Crystal	Space group	Case	lab value	Theory	Volume [Å³ per atom]
orthorhombic silicon(IV) sulfide	-	-1% uniaxial strain along [100]	unstrained SiS2 (Ibam): volume = 24.96 Å³/atom (diffraction)	rev-vdW-DF2	24.0
tetragonal ordered CuIn₀.₅Al₀.₅Se₂	I-4	-	-	DFT-r2SCAN	23.1
Sc2Hf4Ga3N3	C2/c	-	-	DFT-r2SCAN	15.5
V2O3	P-1	-	V2O3 (R-3c): volume = 9.91 Å³/atom (diffraction)	r2SCAN+U	10.7
Sr2CuAu3Al4	P-4m2	-	-	DFT-r2SCAN	20.8
HgZn2Te3	Cc	-	-	DFT-r2SCAN	30.6
monoclinic Mg₂Ge₂BiSb₃	C2	-	-	DFT-HSE06	32.0
tetragonal K₄CoO₄	P4₂/nmc	-	-	r2SCAN+U	17.6
tetragonal Ti₃Ni₄Bi₄	I-42m	-	-	DFT-PBEsol	19.2
δ-Sb₂Te	-	-	-	r2SCAN+D4	32.0
hexagonal SnTa₃S₈	P6₃mc	-	-	DFT-r2SCAN	22.5
tetragonal BaCo₂P₂	I4/mmm	-	-	DFT-r2SCAN	17.9